Simulation summary

Formula  Symmetry  System  Functional  Remark  Result  expt.
AlLiS2  I-42d  -  DFT-r2SCAN  -  bulk modulus 49 GPa  -
Mg4STe3  R3m  -  optPBE-vdW  -  electron effective mass m* 0.23 mₑ  -
SrIrGa3Al  Pmma  -  DFT-r2SCAN  -  unscreened free-electron (Drude) plasma energy 3.88 eV; minimum unscreened ħω_p over polarizations 3.20 eV; lowest plasmon frequency 14.22 eV; solar absorptance αs (opaque) 47 %; VLT (10 nm film) 19 %; hyperbolic bandwidth 0.00 eV  -
ZrPd2Au  I4/mmm  -  MACE-MPA-0 (machine-learned potential)  -  ΔHf -0.71 eV per atom  -
In2SeS2  I41md  evaluated at temperature T = 300 K  r2SCAN+rVV10  -  κ_lat 1.5 W m⁻¹ K⁻¹; kL (no isotope scattering) 1.6 W m⁻¹ K⁻¹; phonon thermal conductivity κph in grains of size 100 nm 1.0 W m⁻¹ K⁻¹; lattice thermal diffusivity 1.2 mm²/s; constant-volume heat capacity 1.27 MJ/(m³ K); heat-capacity-weighted anharmonic linewidth-to-frequency ratio in percent 2.7  -
ZrSe2  P63mc  electrons  r2SCAN+SOC  The undoped crystal's own electrons and holes change the coefficient by 10 μV/K or more up to 10¹⁸ per cm³ at 600 K and up to 10¹⁹ at 900 K, and the second set's often at heavier doping and lower temperature too. Those values hang on the gap, and on giving electrons and holes the same relaxation time. r2SCAN usually makes a gap too narrow. HSE06 gives these bands a gap of 0.92 eV  S at carrier concentration 1e+19 cm⁻³ and T = 900 K -303 μV/K; S at carrier concentration 1e+20 cm⁻³ and T = 900 K -364 μV/K; S at carrier concentration 1e+21 cm⁻³ and T = 900 K -174 μV/K  -
La6Mg5Sn  Cmmm  -  DFT-r2SCAN  -  worst-axis ρ0λ 32.7 ×10⁻¹⁶ Ω m²  -
ordered Mg0.5Zn0.5SnAs2  I-4  zinc vacancy (V_Zn), in the growth limit that most favours this defect  r2SCAN+rVV10 with HSE06 band edges  further charges may be stable  energy of formation for net charge 0 with the electron chemical potential at the VBM 1.94 eV; energy of formation for net charge -2 with the electron chemical potential at the VBM 2.59 eV  -
Mn5Ru  Amm2  -  RPA@r2SCAN  -  ΔHf 0.03 eV per atom  -
FeTi4P6O24  P-1  -  r2SCAN+U  -  average phonon frequency of the Fe atoms 167 cm-1; average phonon frequency of the Ti atoms 333 cm-1; average phonon frequency of the P atoms 644 cm-1; average phonon frequency of the O atoms 509 cm-1  -
SrGa2O4  P21  -  DFT-HSE06  -  mean atomic volume 14.6 Å^3/atom  SrGa2O4 (P21/c): volume = 14.42 Å³/atom (diffraction)
Ga2SiO4F2  Pnma  -  DFT-r2SCAN  -  minimum Si–O interatomic distance 1.64 Å; minimum Ga–F interatomic distance 1.89 Å  -
Mo2AlC  R3m  (11-20) surface, 7.5 Å film  DFT-HSE06  -  workfunction 3.83 eV  -
ZnMoTeO6  P21212  Fe on Zn's site  r2SCAN+rVV10 with HSE06 band edges  -  (3+/2+) triple donor level below the conduction band 4.07 eV; (2+/+) double donor level below the conduction band 3.85 eV; (+/0) donor level above the valence band 2.61 eV; (+/0) donor level below the conduction band 1.52 eV  -
C6H18N8O6S2  P-1  -  r2SCAN+rVV10 shifted to the HSE06 gap  -  refractive index at 589 nm in a direction 26° from the a axis 1.58; index of refraction at 26° to the b-axis for a wavelength of 589 nm 1.80; index of refraction at 589 nm for light polarized 40° from the c-axis 1.93  -
PtMnCdCuO6  Pmma  -  r2SCAN+rVV10  -  maximum local magnetic moment 2.54 Bohr magnetons; Js 0.22 T; ferromagnetic stabilization energy relative to the lowest competing magnetic order -47 meV per magnetic atom  -
TiV2ZnC2  P63/mmc  compare: mixture  RPBE  -  volume calculated with the RPBE functional 11.83 Å^3/atom; ΔEf (RPBE) -0.504 eV per atom  -
Ga2IrRuSr  I-4m2  -  DFT-r2SCAN  -  perceptual lightness L* 73; CIELAB red-green coordinate a* 1; b* 1; CIELAB chroma C* 1  -
Zr3Sc2MgN6  C2/m  -  DFT-r2SCAN  -  λ_dip (reflectance) 580 nm; reflectivity at the dip wavelength 3 %  -
CrP2O7  P21  -  r2SCAN+U shifted to the HSE06 gap  -  theoretical energy difference ΔE (absorption onset minus band gap) 0.00 eV; direct absorption onset at α = 10 μm⁻¹ 2.17 eV; α_dir(589 nm) 2.5 per μm; ideal PCE at 0.5 μm absorber thickness (direct transitions only) 20.8 %  -
Mn2Zn4K2Si4O15  Imm2  -  r2SCAN+U  -  modulus of rigidity 34.1 GPa; Young's modulus E 92.3 GPa; lateral contraction ratio ν 0.35; crystallographic density Dx 3.60 g/cm^3; K 105 GPa; universal anisotropy index A^U 0.53  -
Rh2O3  R-3c  -  DFT-r2SCAN  -  Rh 4d orbital occupancy per atom 7.3; barycentre of the filled part of the Rh 4d band referenced to the valence band edge Ev -2.68 eV; O 2p orbital occupancy per atom 4.8; barycentre of the filled part of the O 2p band referenced to the valence band edge Ev -5.31 eV  -
ordered In0.375Ga0.125Al0.5N  R-3m  -  DFT-r2SCAN  -  theoretical maximum gap around the Fermi energy 1.957 eV; theoretical ε(lowest unoccupied) − ε(highest occupied) 1.957 eV  -
GaBO3  Pnma  -  DFT-r2SCAN  -  electron effective mass m* 0.53 mₑ  -